Simulation summary

Formula  Space group  System  lab value  Functional  Computed widest gap in the density of states around E_F [eV]  Computed E_LUMO − E_HOMO [eV]
copper barium tin sulfide  #152  Se substituting for S (Se_S) (site 1 of 2), 1 in 12  undoped BaCu2SnS4 (P3121): band gap 1.96 eV (powder, 295 K, diffuse reflectance)  DD-r2SCANH  1.631  1.631